First-principles data

Compound, Space group, measured, Theory, Shear modulus (isotropic average) [GPa], Effective isotropic Young modulus Y [GPa], Poisson coefficient ν in the isotropic approximation, Stiffness matrix element C11 [GPa], Stiffness matrix element C12 [GPa], Stiffness matrix element C13 [GPa]
schreibersite (Fe3P), -, -, r2SCAN+rVV10, 76.0, 200, 0.315, 246, 177, 119
Bi12GeO20, I23, "shear modulus = 32 GPa, Young's modulus = 82 GPa, Poisson's ratio = 0.216 (cubic, single crystal, 295 K, Hill average of single-crystal constants, adiabatic, resonance), C11 = 128 GPa (point group 23, single crystal), C12 = 30.5 GPa (point group 23, single crystal)", RPBE, 16.4, 42.9, 0.310, 78.4, 17.1, 17.1
rock-salt LiBr, Fm-3m, "shear modulus = 15.06 GPa (rock salt, 295 K, Hill average of single-crystal elastic constants, ultrasonic pulse), Young's modulus = 37.67 GPa (NaCl structure, polycrystal, 298 K, Voigt-Reuss-Hill average of single-crystal constants, from single-crystal elastic constants), Poisson's ratio = 0.259 (rock salt, 300 K, Hill average of single-crystal elastic constants, ultrasonic pulse), C11 = 39.37 GPa (NaCl structure, single crystal, 298 K, adiabatic, ultrasonic), C12 = 18.7 GPa (300 K)", vdW-DF2, 14.7, 37.1, 0.259, 38.3, 19.3, 19.3
chalcopyrite ZnSnAs2, -, Young's modulus = 97.7 GPa, r2SCANh, 36.9, 93.0, 0.259, 96.3, 47.9, 47.7
hexagonal CrH, P63/mmc, -, revPBE+D3, 184, 451, 0.226, 487, 178, 152
NaCl-type KBr, -, "shear modulus = 7.9 GPa, Young's modulus = 26.9 GPa (cubic, single crystal), Poisson's ratio = 0.283 (NaCl structure, polycrystal, 298 K, Voigt-Reuss-Hill average of single-crystal constants, from single-crystal elastic constants), C11 = 34.6 GPa (rock-salt, single crystal, 293 K), C12 = 5.8 GPa (cubic, single crystal, 298 K)", DFT (r2SCAN), 8.67, 22.0, 0.270, 38.7, 4.6, 4.6
Lu, "P63/mmc, no. 194", "shear modulus = 27 GPa (polycrystal, 298 K), Young's modulus = 68.6 GPa (hcp, 298 K), Poisson's ratio = 0.261 (hcp), C11 = 86.2 GPa (single crystal), C12 = 32 GPa (single crystal, ultrasonic), C13 = 28 GPa (single crystal)", DFT (r2SCAN), 36.5, 87.5, 0.199, 99.7, 33.7, 17.0
MAX-phase V2GeC, -, -, r2SCAN+rVV10, 111, 281, 0.269, 308, 137, 154
zinc blende AlAs, -, "shear modulus = 42.4 GPa, Young's modulus = 116 GPa, Poisson's ratio = 0.3 (zincblende), C11 = 119.3 GPa (zinc blende, 300 K), C12 = 57 GPa", rVV10, 39.6, 98.6, 0.247, 101, 46.9, 46.9
Li2O, Fm-3m, "Young's modulus = 140 GPa (ceramic), C11 = 202 GPa (300 K, inelastic neutron scattering), C12 = 21.5 GPa (300 K, inelastic neutron scattering)", DFT (r2SCAN), 74.4, 173, 0.160, 217, 18.8, 18.8
braunite (Mn7SiO12), -, -, PBE+U, 47.1, 128, 0.360, 237, 103, 108
BiCuOSe, "P4/nmm, no. 129", "Young's modulus = 76.5 GPa (tetragonal, ZrSiCuAs type), Poisson's ratio = 0.25", PBE+D3, 36.3, 95.6, 0.316, 152, 68.9, 64.4
rock salt YbS, -, -, r2SCAN0, 47.8, 114, 0.194, 152, 17.2, 17.2
β-Ga2O3, "C2/m, no. 12", "shear modulus = 79.9 GPa (single crystal, resonant ultrasound spectroscopy), Young's modulus = 209.3 GPa (single crystal, resonant ultrasound spectroscopy), Poisson's ratio = 0.31 (single crystal, resonant ultrasound spectroscopy)", vdW-DF3-opt2, 71.0, 186, 0.309, 216, 112, 124
rock-salt LiCl, Fm-3m, "shear modulus = 19.23 GPa (rock salt, 295 K, Hill average of single-crystal constants, ultrasonic pulse), Young's modulus = 47.97 GPa (NaCl structure, polycrystal, 298 K, Voigt-Reuss-Hill average of single-crystal constants, from single-crystal elastic constants), Poisson's ratio = 0.217 (rock salt, 300 K, Hill average of single-crystal constants, ultrasonic pulse), C11 = 49.4 GPa (single crystal, 300 K), C12 = 22.6 GPa (300 K)", hybrid DFT (HSE06), 22.1, 54.4, 0.231, 55.9, 22.6, 22.6